Calculated properties

At the r²SCAN level, La3CuSnSe7 in P63 shows a reciprocal of the direction-averaged inverse hole effective mass of 0.939 m₀.
According to r²SCAN, alpha′-Ca(BH4)2 in I-42d, #122 has a ΔE_hull of 27 meV per atom, an E_coh per atom of 3.39 eV per atom and a theoretical density of 1.05 g/cc. In the lab, Ca(BH4)2 (phase not stated) shows a density of 1.069 g/cm³.
According to HSE06, CaTe in P63/mmc, #194 has a V/N of 32.8 Å^3/atom. Experiment gives CaTe (Fm-3m) a volume of 31.93 Å³/atom (diffraction).
According to r²SCAN, In3Hf6N4 in R3m, #160 has a formation energy of -1.23 eV per atom.
At the r2SCAN shifted to the HSE06 gap level, BaAg2CrS4 in I-42m, #121 shows a calculated E_onset − Eg of 0.27 eV, a photon energy at which the direct absorption coefficient reaches 10 μm⁻¹ of 1.49 eV, a 589 nm absorption coefficient due to k-conserving transitions of 17 per μm and a η_max of an ideal 0.5 μm thick solar cell (direct transitions only) of 23.9 %.
At the r²SCAN level, Fe on Ga's site next to Ge on Ga's site in beta-Ga2O3 in C2/m shows a (2+/+) charge transition level above the VBM of 0.21 eV and a (+/0) charge transition level above the VBM of 2.77 eV.
According to r2SCAN+rVV10, C7H13O8N in P1, #1 has a bulk modulus divided by modulus of rigidity of 2.88, a longitudinal sound velocity of 4.51 km/s, a transverse sound velocity of 2.20 km/s, a Debye sound velocity vD of 2.47 km/s, a Debye temperature TD of 361 K and a minimum lattice thermal conductivity of 1.2 W/(m·K).
At the a learned potential level, glassy Si0.65Al0.29Ti0.06O1.855 shows a mass per unit volume of 2.354 g/cc, an atom density of 69.042 atoms/nm³ and an average cation coordination of 4.095.
According to r2SCAN+rVV10 with HSE06 band edges, Sn incorporated on the Bi sublattice (Sn_Bi) in Bi4In2S9 in P-3c1, #165 (4d position, fractional coordinates 1/3, 2/3, 0.02, growth conditions that best promote this defect) has a defect formation energy of the +1 charge state for EF at the valence band edge of -0.21 eV and a defect formation energy of the -1 charge state for EF at the valence band edge of 1.12 eV.
According to r²SCAN, Y2ScP2 in P4/mbm has a modulus of elasticity in shear of 61.8 GPa, a Young's modulus of 151 GPa, a Poisson's coefficient ν of 0.22, a theoretical density of 4.46 g/cc, an incompressibility K of 91.4 GPa and a universal anisotropy index (5G_V/GR + KV/KR − 6) of 0.02.
At the r2SCAN+rVV10 shifted to the HSE06 gap level, BiCuSnSe3 in P21/m, #11 shows a calculated E_onset − Eg of 0.26 eV, a photon energy at which the direct absorption coefficient reaches 10 μm⁻¹ of 1.59 eV, a 589 nm absorption coefficient due to k-conserving transitions of 59 per μm and a η_max of an ideal 0.5 μm thick solar cell (direct transitions only) of 25.6 %.
According to HSE06+SOC, the Ga0.8125Al0.1875Sb/InSb0.125As0.875 heterojunction, coherently strained to (001)-oriented Al0.125Ga0.875Sb has a conduction band step from Ga0.8125Al0.1875Sb to InSb0.125As0.875 of -1.004 eV, a valence band step from InSb0.125As0.875 to Ga0.8125Al0.1875Sb of 0.344 eV, a calculated band gap Eg of Ga0.8125Al0.1875Sb of 0.794 eV and a calculated band gap Eg of InSb0.125As0.875 of 0.134 eV.
At the r²SCAN level, HfIr3Al2 in P4/mmm, #123 shows a Hf 5d partial density of states at the Fermi level per eV per Hf atom of 0.42, an Ir 5d partial density of states at the Fermi level per eV per Ir atom of 0.20 and an Al 3p partial density of states at the Fermi level per eV per Al atom of 0.092.
At the r²SCAN level, CaZn in P4/mmm shows a theoretical density of 3.584 g/cc, a ⟨dNN⟩ of 3.166 angstrom, a cell parameter a of 3.643 angstrom, a c-axis lattice parameter of 3.682 angstrom and a shortest distance between zinc and a neighbouring atom of 3.166 angstrom. Experiment gives CaZn (CrB type, Cmcm) a density of 3.23 g/cm³ (X-ray density, X-ray diffraction).
According to r²SCAN, La3RhPt in P21/m has a C11 of 79.4 GPa, a C12 of 41.6 GPa, a C13 of 43.8 GPa, a C22 of 96.3 GPa, a C23 of 49.3 GPa and a C33 of 74.5 GPa.
According to r²SCAN, CaPd5Si2 in Immm, #71 has an incompressibility of 128 GPa.
According to r²SCAN, MgIrZnSi in P-6m2, #187 has an Ir 5d partial density of states at the Fermi level per eV per Ir atom of 0.21, a Zn 3d partial density of states at the Fermi level per eV per Zn atom of 0.005 and a Si 3p partial density of states at the Fermi level per eV per Si atom of 0.24.
At the HSE06+D3(BJ) level, TaBSe in R-3m, #166 shows a formation energy of -0.96 eV per atom.
According to r2SCAN+rVV10, H2ICl2 in C2/c, #15 has a width of the energy range where the principal components of Re ε differ in sign of 1.59 eV and an average interband ε₂ between 800 and 2500 nm of 0.02.
According to r2SCAN+rVV10, C2H2CuN3 in P-1 has a bulk modulus divided by modulus of rigidity of 3.09, a longitudinal sound velocity of 4.52 km/s, a transverse sound velocity of 2.15 km/s, a Debye sound velocity vD of 2.42 km/s, a Debye temperature TD of 334 K and a minimum lattice thermal conductivity of 1.1 W/(m·K).
According to r2SCAN+SOC, holes in proustite (Ag3AsS3) has a thermoelectric power (TEP) at 300 K with doping of 1e+18 per cubic centimetre of 427 μV K⁻¹, a thermoelectric power (TEP) at 300 K with doping of 1e+19 per cubic centimetre of 234 μV K⁻¹ and a thermoelectric power (TEP) at 300 K with doping of 1e+20 per cubic centimetre of 80 μV K⁻¹.
According to CHGNet 0.3.0 (machine-learned potential), TaAu5 in C2/m, #12 (under biaxial strain of +3% in the (001) plane, other dimensions fixed) (remark: doubtful: it relaxed to a cell whose proportions differ from the given one's by over 8%) has a lowest optical phonon frequency at Γ (imaginary shown as negative) of 13.93 cm^-1.
At the r²SCAN level, CaAu2Sn2 in P4/nmm shows a formation energy of -0.50 eV per atom.
At the r²SCAN level, LaAgAl6 in P4/mmm, #123 shows an average interband ε₂ between 800 and 2500 nm of 39.
According to r2SCAN+SOC, Cs2PtTeSe in Imm2, #44 has a r2SCAN band gap with spin-orbit coupling of 1.13 eV.
According to r2SCAN+rVV10 and r2SCAN, AgCd2GaSe4 in I-42m, #121 (remark: signs depend on the cell's orientation) has a piezoelectric polarisation per unit strain, e14 of -0.25 C/m² and a piezoelectric polarisation per unit strain, e36 of -0.13 C/m².
According to r2SCAN+rVV10, trigonal CaMg2Bi2(0001) on a cubic GaAs(111)B substrate has a work of interfacial separation of 1.25 J/m2, a shortest interatomic distance across the interface of 2.59 angstrom and a potential step due to the interface dipole of -1.63 eV.
At the r2SCAN with HSE06 band edges level, a missing Ag atom (V_Ag) in Ag2Mo2O7 in P-1, #2 (Wyckoff site 2i, x = 0.21, y = 0.21, z = 0.23) (remark: further charges may be stable) shows a (0/-) charge transition level above the VBM of 0.56 eV and a (0/-) charge transition level below the CBM of 2.53 eV.
According to r2SCAN+U, CaCu3Ga2Ta2O12 in Pn-3, #201 has a V/N of 10.4 Å^3/atom.
At the r²SCAN level, Na2LiCrH6 in Fm-3m shows a largest spin magnetic moment in an atom-centered sphere of 2.10 Bohr magnetons.
According to N12, BaSrTl4Te4 in P2/m, #10 has a calculated Eg^dir of 1.486 eV.
At the r²SCAN level, TlBa2LaO5 in Cmc21, #36 shows an average QTAIM charge of Tl of 1.39 e, an average QTAIM charge of Ba of 1.54 e, an average QTAIM charge of La of 2.04 e and an average QTAIM charge of O of -1.30 e.